The atomic electron affinity of the Dy atom is 0.015 eV.

Yb has no positive atomic electron affinity: its atomic anion is unbound.

Lu's atomic electron affinity is 0.24 eV.

The element Hf has an atomic electron affinity of 0.18 eV.

For Ta, the atomic electron affinity is 0.33 eV.

W's atomic electron affinity is 0.82 eV.

The atomic electron affinity of the Re atom is 0.060 eV.

The element Os has an atomic electron affinity of 1.08 eV.

The atomic electron affinity of Ir is 1.56 eV.

The atomic electron affinity of the Pt atom is 2.13 eV.